Simulation summary

compound & space group & case & functional & remark & result & measured \\
\hline
Mg3BN3 & P6_3/mmc, no. 194 & at p = 4 GPa & DFT-PBEsol & - & lowest zone-centre optic mode frequency (negative when imaginary) 42.44 cm⁻¹ & - \\
Ca7(CN2)3F8 & C2/m, no. 12 & - & DD-RSH-CAM & - & computed DD-RSH-CAM Eg(min. direct) − Eg(fundamental) 0.74 eV & - \\
Cs2Mg2BiP & P4mm, no. 99 & - & r²SCAN+rVV10 shifted to the HSE06 gap & - & ordinary refractive index at 589 nm 3.12; refractive index n in the crystallographic c direction at λ = 589 nm 3.05 & - \\
HP-Bi2O3 & P31c, no. 159 & (10-10) in-plane biaxial strain of +1.6% & DFT-PBEsol & - & V/N 16 A^3/atom & unstrained Bi2O3 (P-421c): volume = 16.88 Å³/atom (diffraction) \\
ordered SnS0.2SeTe0.8 & P3m1, no. 156 & (0001) in-plane biaxial strain of +2% & rev-vdW-DF2 & - & D(E) averaged from about 0.4 eV below to about 0.4 eV above EF 0.428 states/eV per atom; E_strained − E_unstrained 4.826 meV atom⁻¹; avg. in-plane stress (+ = tension) 1.129 GPa & - \\
Li3Tl3CdBr8 & R-3m, no. 166 & - & r²SCAN+rVV10 & - & nearest-neighbour Li–Br distance 2.76 Å; nearest-neighbour Cd–Br distance 2.79 Å; nearest-neighbour Tl–Br distance 3.27 Å & - \\
Pt2IrTe6 & C2/m, no. 12 & - & r²SCAN+rVV10 & - & Fermi-level density of states 0.33 per eV per atom & - \\
Sr2IrPdN2 & Pmmm, no. 47 & - & DFT-PBEsol & - & V/N 18 A^3/atom & - \\
gallium antimonide (110)/AlInAs2 (100) [zincblende (110)] & - & - & r²SCAN+rVV10 & - & ideal work of adhesion 1.58 J m-2; minimum film–substrate interatomic distance 2.45 Å; interfacial dipole -0.09 eV & - \\
Zr2FeNiSb2 & I-42d, no. 122 & 600 K & DFT-r2SCAN & - & a-axis lattice thermal conductivity 8.3 W m-1 K-1; phonon thermal conductivity along b 8.3 W m-1 K-1; κL along c 8.4 W m-1 K-1 & - \\
NaSrAmWO6 & Cm, no. 8 & - & DFT-r2SCAN & - & electron DOS effective mass 9.0 m₀; effective density of states in the conduction band at room temperature 6.7e+20 cm⁻³; energy of the next same-spin conduction band above the lowest conduction band 1.57 eV; separation between the spin-up and spin-down conduction band minima 1.62 eV; hole effective mass mp* 7.6 m₀; valence-band density-of-states effective mass 6.5 m₀ & - \\
glassy 68ZnO·20WO3·12GeO2 & - & - & r²SCAN+rVV10 & a learned potential made the glass & Cahill-Pohl minimum thermal conductivity at room temperature 0.80 W m-1 K-1; Cahill–Pohl κ_min in the high-temperature limit 0.87 W m-1 K-1; compressional wave velocity 4.22 km/s; vT 2.16 km/s & - \\
Mg7Al10 & R-3m, no. 166 & - & DFT-r2SCAN & - & C_abs/V of a small sphere in water (400–700 nm) 6.1 μm²/μm³; C_abs/V of a small sphere in water (700–1350 nm) 1.8 μm²/μm³ & - \\
LaPd2Ge & Pnma, no. 62 & - & DFT-r2SCAN & - & G 30.1 GPa; Young's modulus E 82.7 GPa; Poisson's ratio ν 0.37; density 8.86 g/cc; bulk modulus 107 GPa; universal elastic anisotropy index 0.49 & - \\
(110)-oriented Rh4PdAl5 surface & P4/mmm, no. 123 & d_slab = 6.3 Å & DFT-HSE06 & - & computed bandgap 0.0 eV & - \\
Cu2CdGeTe2S2 & C2, no. 5 & - & r²SCAN + SOC & The undoped crystal's own electrons and holes change the coefficient by 10 μV/K or more up to 10¹⁸ per cm³ at 600 K and up to 10¹⁹ at 900 K, and the second set's often at heavier doping and lower temperature too. Those values, of which some even have their sign reversed, hang on the gap, and on giving electrons and holes the same relaxation time. r2SCAN usually makes a gap too narrow. HSE06 gives these bands a gap of 0.97 eV & undoped electrical conductivity normalised by relaxation time τ (third principal axis, 300 K) 0.00068 ×10¹⁸ per Ω m s; undoped electrical conductivity normalised by relaxation time τ (third principal axis, 600 K) 0.074 ×10¹⁸ per Ω m s; undoped electrical conductivity normalised by relaxation time τ (third principal axis, 900 K) 0.49 ×10¹⁸ per Ω m s & - \\